Simulation summary

| Crystal | Symmetry | Theory | Computed band gap [eV] | experiment |
|---|---|---|---|---|
| CdZnSe2 (cadmium zinc selenide) | P3m1, no. 156 | HSE06@PBE | 1.62 | CdZnSe2 (alloy, F-43m): band gap 2.1 eV (experimental value quoted from Adachi's 2009 compilation) |